Formula & Symmetry & Functional & Estimated position of the lowest-energy 4f–5d absorption of trivalent cerium [eV] \\
\hline
Sr2Al2SiO7 & P21 & r2SCAN+U ΔSCF, scaled to measurement & 3.67 \\
BaSrLaAlO$_{5}$ & Fmmm & PBEsol ΔSCF, scaled to measurement & 2.78 \\